Simulation summary

## monoclinic SnCuO2 in No. 11
r2SCAN results
ρ_calc: 6.802 g/cm³
mean nearest-neighbour distance: 1.976 Å
lattice constant a: 4.564 Å
cell parameter along the b axis: 3.311 Å
c-axis length: 6.966 Å
β (conventional cell): 96.30 degrees

## alpha-Li3Sc2(PO4)3
r2SCAN results
nearest-neighbour bond length d(P–O): 1.51 Å
nearest-neighbour bond length d(Li–O): 1.91 Å
nearest-neighbour bond length d(Sc–O): 1.98 Å

## trigonal Rb3Na2UF9 in No. 164
r2SCAN+U results
number of 4p electrons per rubidium atom in filled states: 6.0
occupied Rb 4p band centre relative to the VBM: -9.87 eV
number of 6d electrons per uranium atom in filled states: 1.2
occupied U 6d band centre relative to the VBM: -5.67 eV
number of 5f electrons per uranium atom in filled states: 2.7
occupied U 5f band centre relative to the VBM: -1.34 eV

## tetragonal hafnium oxide, P = 2.5 GPa
PBEsol results
VRH shear modulus G: 86.79 GPa
Young's modulus (Voigt–Reuss–Hill average): 230.2 GPa
elastic tensor component C11: 418.5 GPa
elastic tensor component C12: 255.0 GPa
elastic tensor component C13: 79.80 GPa
observed: HfO2 (P21/c) at ambient pressure: shear modulus = 109.2 GPa (powder, sonic resonance at room temperature), Young's modulus = 283.6 GPa (powder, sonic resonance at room temperature)

## BaSrCu2 in P63mc
r2SCAN+rVV10 results
Bader partial charge averaged over Ba sites: 0.87 e
Bader partial charge averaged over Sr sites: 0.80 e
Bader partial charge averaged over Cu sites: -0.83 e

## cubic CrMnIrSi in No. 216
r2SCAN results
wavelength of the reflectance dip: 690 nm
reflectivity at the dip: 45 %

## monoclinic Ca3ReO6 in No. 14
r2SCAN results
effective electron mass in the b direction: 1.5 mₑ
electron effective mass along the a axis: 1.7 mₑ
electron effective mass perpendicular to the ab plane: 9.1 mₑ

## Pnma Ni2Si(100) on Pnma YF3(101)
r2SCAN+rVV10 results
remark: this method failed a lab check: work of separation
ideal work of separation: 0.642 J/m2

## orthorhombic Ca2Cu3 in No. 64
r2SCAN results
average volume per atom: 19.8 Å³ per atom

## rhombohedral As2Te2Se in No. 166
HSE06 results
calculated direct gap E_g^dir: 0.90 eV

## orthorhombic Pd8AlSn2 in No. 71
r2SCAN results
number of 5p electrons per tin atom in filled states: 2.5
Sn 5p-band center vs. E_F (occupied states): -3.89 eV

## NaSrBr3 in R3c
G0W0 with spin-orbit coupling results
calculated energy gap: 7.17 eV

## Ca2AuO2I in R-3m, -0.75% biaxial strain in the (10-10) plane
PBEsol results
strong-absorption edge at α = 10 × 10⁴ cm⁻¹: 3.109 eV
optical reflectance for 589 nm light: 18.16 %
refractive index at 589 nm: 2.485
absorption index k at 589 nm: 0.000
refractive index at 193 nm: 2.302
absorption index k at 193 nm: 1.370

## tetragonal Rb2CrBr4 in No. 139
PBEsol results
lowest zone-centre optic mode frequency (negative when imaginary): 46.35 cm⁻¹

## ZrNCl in R-3m, at 600 K
r2SCAN+rVV10 results
median mean free path of heat carriers: 18 nm
median speed of heat-carrying phonons: 3.4 km/s
median relaxation time τ of the heat carriers: 5.0 ps

## HfZr2Ni3PdAs4 in Pm
r2SCAN results
nearest-neighbour bond length d(Ni–As): 2.38 Å
nearest-neighbour bond length d(Pd–As): 2.48 Å
nearest-neighbour bond length d(Hf–As): 2.59 Å
nearest-neighbour bond length d(Zr–As): 2.72 Å

## monoclinic MnTi4Te8 in No. 12
r2SCAN+rVV10 results
net magnetization: 0.097 T
spin polarisation P(E_F): -60 %

## C3H9ClSi in P21/m, +3% biaxial strain in the (100) plane
HSE06+D3 results
calculated energy gap: 7.17 eV

## Cmcm MgTi2O5(001) on P63/mmc BaAgSb(10-10)
r2SCAN+rVV10 with HSE06 band edges results
VBO (MgTi2O5 relative to BaAgSb): -3.44 eV
CBO (MgTi2O5 relative to BaAgSb): 0.653 eV

## monoclinic BaCr(PO4)2 in No. 12
r2SCAN+U results
nearest-neighbour bond length d(P–O): 1.51 Å
nearest-neighbour bond length d(Cr–O): 1.84 Å
nearest-neighbour bond length d(Ba–O): 2.77 Å

## hexagonal BeO(0001)B on a trigonal SiO2(10-10) substrate, coincidence cell 4
r2SCAN+rVV10 results
closest atomic contact across the interface: 1.47 Å

## tetragonal GaAl2BN4 in No. 121, (001) plane strained biaxially by -2%
r2SCANh results
calculated energy gap: 4.50 eV

## WF4 in Immm
r2SCAN results
r2SCAN electronic dielectric constant: 3.01

## Rb2UF6 in Cmcm
r2SCAN+U shifted to the HSE06 gap results
RI at 589 nm (along a): 1.53
real part of the refractive index for E ∥ b at 589 nm: 1.53
refractive index for 589 nm light polarised parallel to the c-axis: 1.52
observed: Rb2UF6 (phase not stated): refractive index = 1.477 (middle principal value)